First-principles data

r²SCAN gives the (101) surface of BaCu2O2 in I41/amd (ending in half a plane of Cu over BaO, from the bulk band edges) a valence band maximum below the vacuum level of 2.65 eV. r2SCAN+rVV10 gives the K₂CuVSe₄ (001) surface in Fddd a valence band maximum below the vacuum level of 4.33 eV. r²SCAN gives the (001) surface of Sr3Cu2Sc2O5S2 in I4/mmm (ending in half a plane of Cu over S, from the bulk band edges) a valence band maximum below the vacuum level of 5.07 eV. HSE06 predicts that the (010) surface of Ga6P2As3Sb in Cm (17.9 Å film) has a valence band maximum below the vacuum level of 5.17 eV. r2SCAN+rVV10 predicts that the CuSb₆O₈(SO₄)₂ (010) surface in P-1 (2 O termination above Sb, from the bulk band edges) has a valence band maximum below the vacuum level of 6.88 eV. WC predicts that the KMnVF₆ (11-20) surface in P312 (t_film = 10.9 Å) has a valence band maximum below the vacuum level of 4.37 eV. LDA predicts that the KBiSTe (11-20) surface in R3m (t_film = 8.6 Å) has a valence band maximum below the vacuum level of 4.47 eV. HSE06 predicts that the (110) surface of oldhamite (CaS) (CaS termination above CaS, from the bulk band edges) has a valence band maximum below the vacuum level of 5.47 eV. r²SCAN gives the (0001) surface of AgSbTeO6 in P-31c a valence band maximum below the vacuum level of 6.02 eV. HSE06 gives the 51R-SiC (01-12) surface in R3m (half a plane of Si₂C₂ termination above Si₂C₂ and Si₃C₃, from the bulk band edges) a valence band maximum below the vacuum level of 6.11 eV. Experiment gives SiC (phase not stated) a surface ionisation energy of 6.46 eV (p-type; sum of electron affinity and band gap). HSE06 gives the (01-11) surface of Cs2TcF6 in P-3m1 (ending in 2 F over F, from the bulk band edges) a valence band maximum below the vacuum level of 7.55 eV. r²SCAN gives the BaSr₂GaO₄F (112) surface in I4/mcm (half a plane of Ga₂F₂ termination above O, from the bulk band edges) a valence band maximum below the vacuum level of 5.20 eV. rVV10 gives a two-dimensional (2D) nanosheet of SnO in Pca2₁ (1 ML) a valence band maximum below the vacuum level of 5.43 eV. Experimentally, SnO (P4/nmm) has a surface ionisation energy of 4.65 eV (film, p-type, measured in air, photoelectron spectroscopy in air). r²SCAN gives the (10-14) surface of SrZn(CO3)2 in R-3 (ending in O over O and C, from the bulk band edges) a valence band maximum below the vacuum level of 6.41 eV. HSE06 gives the CaFe₂(P₂O₇)₂ (112) surface in P-1 (O termination above O and O, from the bulk band edges) a valence band maximum below the vacuum level of 10.02 eV. HSE06 predicts that the SrNiC₂ (102) surface in Amm2 (2 C termination above Sr, from the bulk band edges) has a valence band maximum below the vacuum level of 2.60 eV. HSE06 predicts that the NaSrAs (110) surface in F-43m (t_film = 12.6 Å) has a valence band maximum below the vacuum level of 3.92 eV. HSE06 predicts that a slab cut parallel to the (11-20) plane of HgGeS (t ≈ 9 Å, outermost Ge atoms replaced with Sn) has a valence band maximum below the vacuum level of 4.74 eV. r²SCAN gives the (010) surface of CaAlSiN3 in Cc a valence band maximum below the vacuum level of 4.75 eV. EV93 gives a two-dimensional (2D) nanosheet of Mo₂Se₃Te in P2/m (1 ML) (remark: doubtful) a valence band maximum below the vacuum level of 4.97 eV. r²SCAN predicts that the RuGa₃ (001) surface in P4₂/mnm (RuGa termination above Ga, from the bulk band edges) has a valence band maximum below the vacuum level of 4.69 eV. r²SCAN gives the Ta₂O₅ (110) surface in C2/c a valence band maximum below the vacuum level of 9.07 eV. TASK gives a sheet of Bi2Sb2Se3Te3 a valence band maximum below the vacuum level of 5.44 eV. HSE06 predicts that the (110) surface of moganite (SiO₂) (Si termination above O, from the bulk band edges) has a valence band maximum below the vacuum level of 9.13 eV. When SiO2 (amorphous) is measured, the surface ionisation energy is 9.4 eV. r²SCAN gives the CaAg₂ZrF₈ (100) surface in I-4 (F termination above F and 2 F, from the bulk band edges) a valence band maximum below the vacuum level of 6.32 eV. r²SCAN predicts that the (10-2) surface of Zn₂(BO₃)(OH) in P2₁ (ZnO termination above Zn, from the bulk band edges) has a valence band maximum below the vacuum level of 6.71 eV. HSE06 predicts that the SrSnO₃ (101) surface in Imma (Sr₂O₂ termination above O, from the bulk band edges) has a valence band maximum below the vacuum level of 5.17 eV. Experimentally, SrSnO3 (Pnma) has a surface ionisation energy of 7.923 eV (film, 11 nm, in situ UPS). HSE06 predicts that the (10-11) surface of LiMg4Os2H13 in P63/mmc (ending in MgH over MgH3, from the bulk band edges) has a valence band maximum below the vacuum level of 5.82 eV. HSE06 predicts that the CrSnO₄ (001) surface in P2₁/c (O termination above O and CrSn, from the bulk band edges) has a valence band maximum below the vacuum level of 8.01 eV. HSE06 predicts that the CaAl₁₂Si₄O₂₇ (10-10) surface in P-3 (O termination above AlO, O and O, from the bulk band edges) has a valence band maximum below the vacuum level of 8.98 eV. r²SCAN predicts that the BeSb₂O₆ (103) surface in P4₂/mnm has a valence band maximum below the vacuum level of 8.45 eV. r²SCAN predicts that the CsAgSnCl₆ (11-20) surface in P312 (t_film = 10.2 Å) has a valence band maximum below the vacuum level of 6.57 eV.